First-principles data

Compound	Symmetry	System	Theory	Remark	Result	lab value
Cs3LaPu2Te6	C2/m	-	hybrid DFT (HSE06)	-	computed minimum vertical gap between the valence and conduction bands 2.17 eV	-
orthorhombic CdTiO₃	Pnma	-	DFT (r2SCAN)	-	average atomic basin volume of cadmium from Bader analysis 13.3 Å³; average atomic basin volume of titanium from Bader analysis 6.8 Å³; average atomic basin volume of oxygen from Bader analysis 11.6 Å³	-
rosiaite-type MnSb₂O₆	-	-	GW (G0W0@r2SCAN)	-	computed minimum vertical gap between the valence and conduction bands 3.26 eV; bandgap calculated with spin–orbit coupling (SOC) 3.26 eV; quasiparticle renormalization factor Z at the VBM 0.74; Z_CBM 0.83	MnSb2O6 (P321): band gap = 1.78 eV (nanostructure, photoacoustic spectroscopy)
KZn₄(BO₃)₃	P2/c	-	HSEsol	-	formation enthalpy -2.10 eV atom⁻¹	-
Ag₇AuF₁₂	Immm	-	DFT (r2SCAN)	-	volume per atom 15.4 Å³/atom	-
Ca₂Ni₄ZnP₃	P4̄m2	neutral C interstitial (Cᵢ), 30-atom cell, μ_i = μ_i(pure element)	rev-vdW-DF2	doubtful: it includes the strain energy of another functional's geometry	E_form 2.26 eV	-
Ca3Mg2Ag7	R-3m	-	DFT (r2SCAN)	-	daylight transmittance of a 10 nm film 52 %; energy width ΔE of the hyperbolic window 0.00 eV; avg. Im ε_inter for λ from 800 to 2500 nm 34	-
In(SeH)Se	Cc	-	r2SCAN+rVV10 shifted to the HSE06 gap	-	computed absorption onset energy minus bandgap 0.67 eV; optical absorption edge at 10 μm⁻¹ (direct transitions only) 3.27 eV; direct absorption coefficient at 589 nm 0.86 per μm; ideal solar cell efficiency η (thickness L = 0.5 μm, direct absorption) 16.5 %	-
Hf₂ZrO₅S	P2₁/c	(100)-oriented surface	r2SCAN+rVV10	-	surface energy σ 0.73 J m⁻²	-
Na_i at the β-Si₃N₄/Si(111) interface	-	1.95·10¹⁴ at./cm²	DFT (r2SCAN)	another sort of site lies lower; an idealized interface; this method failed its lab check	energy of segregation from the silicon interior to the interface -2.02 eV; dopant-induced potential step at the Si₃N₄/Si interface (positive when Si₃N₄ bands rise relative to Si) -0.28 eV	-
SrSiP₂	C2/c	-	DFT (r2SCAN)	has imaginary modes	most negative vibrational frequency of the lattice -27 1/cm; highest lattice vibrational frequency 519 1/cm; highest Γ-point LO phonon wavenumber 519 1/cm	-
Ba₂Ag₃Te₄	Cmce	-	r2SCAN+rVV10	-	bandgap calculated with spin–orbit coupling (SOC) 0.00 eV	-
LaMg₆Ge₂	C2/m	-	DFT (r2SCAN)	-	computed VBM–CBM gap 0.00 eV	-
TiTaCo₂Si₂	Amm2	-	rVV10	-	formation enthalpy -0.28 eV atom⁻¹	-
Ni₂RuIr	Cm	-	DFT (r2SCAN)	-	electronic DOS at the Fermi energy 0.95 per eV per atom	-
K₂Mg(CO₃)₂	R3̄m	-	B3LYP	-	cell length a 5.176 Å; c 17.836 Å	a = 5.155, c = 17.31 Å (298 K, synchrotron powder XRD)
BeCdGe₂As₄	I4̄2m	-	vdW-DF3-opt2	doubtful: it includes the strain energy of another functional's geometry	formation enthalpy -0.07 eV atom⁻¹	-
CdGeTeO₆	P312	temperature: 300	DFT (r2SCAN)	-	highest principal lattice thermal conductivity (LTC) at 300 K from an r2SCAN phonon BTE calculation 10.82 W m-1 K-1; r2SCAN-BTE orientationally averaged lattice thermal conductivity at 300 K in the isotopically pure limit 9.42 W m-1 K-1; τ_4ph⁻¹/τ_tot⁻¹ for heat-carrying modes (r2SCAN-BTE, T = 300 K) 7.7 %; κ-weighted median phonon MFP (r2SCAN, BTE, 300 K) 36.8 nm; κ_L along a at 300 K (BTE, r2SCAN) 10.82 W m-1 K-1; component of the lattice thermal conductivity tensor along b at 300 K (DFT-r2SCAN, BTE) 10.82 W m-1 K-1	-
V₂RhGe	P2₁/m	-	DFT (r2SCAN)	-	3d-projected local density of states at the Fermi level per eV per vanadium atom 0.95; 4d-projected local density of states at the Fermi level per eV per rhodium atom 0.63; 4s-projected local density of states at the Fermi level per eV per germanium atom 0.033; 4p-projected local density of states at the Fermi level per eV per germanium atom 0.13	-
ZnBe₂Te₃	Cmc2₁	-	r2SCAN+rVV10	-	formation enthalpy -0.48 eV atom⁻¹	-
SrZnSi	P6₃/mmc	-	DFT (PBEsol)	-	wavenumber of the lowest-lying optical phonon at the Brillouin zone centre (negative if imaginary) 88.58 1/cm	-
LiCeZr₂N₄	Cmcm	-	DFT (r2SCAN)	-	maximum local spin magnetic moment μ_spin within a sphere 0.66 μ_B	-
SrPbHf₂O₆	Imm2	-	DFT (r2SCAN)	-	formation enthalpy -3.20 eV atom⁻¹	-
Ca3Pd2Ag	Cmmm	-	DFT (r2SCAN)	-	rigidity modulus 24.6 GPa; elastic modulus (E) 64.1 GPa; ν 0.30; mass density 5.39 g/cm3; bulk modulus 53.9 GPa; universal elastic anisotropy index 0.03	-